Calculated properties

r2SCAN run on AlGaScZn (Pmmm) (remark: metallic, and in good metals electrons carry most of the heat) finished: electronic thermal conductivity by Wiedemann Franz at 300 K = 86 W/(m K), bulk over shear modulus = 1.26, longitudinal sound speed = 6.01 km/s, transverse sound speed = 3.74 km/s, mean sound speed = 4.12 km/s, Debye temperature = 481 K, minimum lattice thermal conductivity = 1.2 W/(m K)
r2SCAN run on AgMgSn2Sr (I-4m2) (remark: metallic, and in good metals electrons carry most of the heat) finished: electronic thermal conductivity by Wiedemann Franz at 300 K (PBEsol) = 52 W/(m K), bulk over shear modulus = 1.85, longitudinal sound speed = 3.84 km/s, transverse sound speed = 2.15 km/s, mean sound speed = 2.39 km/s, Debye temperature = 239 K, minimum lattice thermal conductivity = 0.51 W/(m K)
r2SCAN run on Nb2Cu (P4/nmm) (remark: metallic, and in good metals electrons carry most of the heat) finished: electronic thermal conductivity by Wiedemann Franz at 300 K = 28 W/(m K), bulk over shear modulus = 4.43, longitudinal sound speed = 5.14 km/s, transverse sound speed = 2.14 km/s, mean sound speed = 2.42 km/s, Debye temperature = 286 K, minimum lattice thermal conductivity = 0.82 W/(m K)
r2SCAN run on CuO2Zr4 (Cmcm) (remark: metallic, and in good metals electrons carry most of the heat) finished: electronic thermal conductivity by Wiedemann Franz at 300 K = 13 W/(m K), bulk over shear modulus = 2.11, longitudinal sound speed = 6.25 km/s, transverse sound speed = 3.36 km/s, mean sound speed = 3.76 km/s, Debye temperature = 452 K, minimum lattice thermal conductivity = 1.2 W/(m K)
r2SCAN run on NdRh3C (Pm-3m) (remark: metallic, and in good metals electrons carry most of the heat) finished: electronic thermal conductivity by Wiedemann Franz at 300 K = 31 W/(m K), bulk over shear modulus = 2.86, longitudinal sound speed = 5.34 km/s, transverse sound speed = 2.61 km/s, mean sound speed = 2.93 km/s, Debye temperature = 355 K, minimum lattice thermal conductivity = 0.97 W/(m K)
r2SCAN run on AuHfNi (I4mm) (remark: metallic, and in good metals electrons carry most of the heat) finished: electronic thermal conductivity by Wiedemann Franz at 300 K = 53 W/(m K), bulk over shear modulus = 2.72, longitudinal sound speed = 4.17 km/s, transverse sound speed = 2.07 km/s, mean sound speed = 2.33 km/s, Debye temperature = 274 K, minimum lattice thermal conductivity = 0.72 W/(m K)
r2SCAN run on SrPtAs (P63/mmc) (remark: metallic, and in good metals electrons carry most of the heat) finished: electronic thermal conductivity by Wiedemann Franz at 300 K = 15 W/(m K), bulk over shear modulus = 2.37, longitudinal sound speed = 3.90 km/s, transverse sound speed = 2.03 km/s, mean sound speed = 2.27 km/s, Debye temperature = 235 K, minimum lattice thermal conductivity = 0.54 W/(m K) [lab value: Debye temperature 241 K (calorimetric, low-temperature heat capacity)]
r2SCAN run on Al2GeHf (I4/mmm) (remark: metallic, and in good metals electrons carry most of the heat) finished: electronic thermal conductivity by Wiedemann Franz at 300 K = 36 W/(m K), bulk over shear modulus = 1.61, longitudinal sound speed = 5.36 km/s, transverse sound speed = 3.12 km/s, mean sound speed = 3.46 km/s, Debye temperature = 402 K, minimum lattice thermal conductivity = 0.98 W/(m K)
r2SCAN run on Ge4Ni3 (C2/m) (remark: metallic, and in good metals electrons carry most of the heat) finished: electronic thermal conductivity by Wiedemann Franz at 300 K = 32 W/(m K), bulk over shear modulus = 2.56, longitudinal sound speed = 5.19 km/s, transverse sound speed = 2.63 km/s, mean sound speed = 2.95 km/s, Debye temperature = 364 K, minimum lattice thermal conductivity = 1.0 W/(m K)
r2SCAN run on Nb2PdZr2 (I4/mmm) (remark: metallic, and in good metals electrons carry most of the heat) finished: electronic thermal conductivity by Wiedemann Franz at 300 K = 25 W/(m K), bulk over shear modulus = 3.10, longitudinal sound speed = 5.00 km/s, transverse sound speed = 2.37 km/s, mean sound speed = 2.67 km/s, Debye temperature = 297 K, minimum lattice thermal conductivity = 0.76 W/(m K)
r2SCAN run on ScMo2AlC2 (P63/mmc) (remark: metallic, and in good metals electrons carry most of the heat) finished: electronic thermal conductivity by Wiedemann Franz at 300 K = 8.9 W/(m K), bulk over shear modulus = 2.25, longitudinal sound speed = 7.24 km/s, transverse sound speed = 3.82 km/s, mean sound speed = 4.27 km/s, Debye temperature = 545 K, minimum lattice thermal conductivity = 1.5 W/(m K)
r2SCAN run on Cu3Mn (Pm-3m) (remark: metallic, and in good metals electrons carry most of the heat) finished: electronic thermal conductivity by Wiedemann Franz at 300 K (PBEsol) = 49 W/(m K), bulk over shear modulus = 2.55, longitudinal sound speed = 5.02 km/s, transverse sound speed = 2.55 km/s, mean sound speed = 2.86 km/s, Debye temperature = 367 K, minimum lattice thermal conductivity = 1.1 W/(m K)
r2SCAN run on Fe2MnSi (Fm-3m) (remark: metallic, and in good metals electrons carry most of the heat) finished: electronic thermal conductivity by Wiedemann Franz at 300 K (PBEsol) = 8.1 W/(m K), bulk over shear modulus = 1.61, longitudinal sound speed = 7.37 km/s, transverse sound speed = 4.30 km/s, mean sound speed = 4.77 km/s, Debye temperature = 642 K, minimum lattice thermal conductivity = 1.8 W/(m K)
r2SCAN run on NbPt6Sn (P4/mmm) (remark: metallic, and in good metals electrons carry most of the heat) finished: electronic thermal conductivity by Wiedemann Franz at 300 K = 11 W/(m K), bulk over shear modulus = 3.36, longitudinal sound speed = 4.27 km/s, transverse sound speed = 1.97 km/s, mean sound speed = 2.22 km/s, Debye temperature = 262 K, minimum lattice thermal conductivity = 0.72 W/(m K)
r2SCAN run on Ag4Al7Ca3 (C2/m) (remark: metallic, and in good metals electrons carry most of the heat) finished: electronic thermal conductivity by Wiedemann Franz at 300 K = 27 W/(m K), bulk over shear modulus = 1.93, longitudinal sound speed = 5.19 km/s, transverse sound speed = 2.88 km/s, mean sound speed = 3.20 km/s, Debye temperature = 351 K, minimum lattice thermal conductivity = 0.83 W/(m K)
r2SCAN run on Cu4NbRu (F-43m) (remark: metallic, and in good metals electrons carry most of the heat) finished: electronic thermal conductivity by Wiedemann Franz at 300 K = 29 W/(m K), bulk over shear modulus = 2.65, longitudinal sound speed = 5.69 km/s, transverse sound speed = 2.85 km/s, mean sound speed = 3.20 km/s, Debye temperature = 409 K, minimum lattice thermal conductivity = 1.2 W/(m K)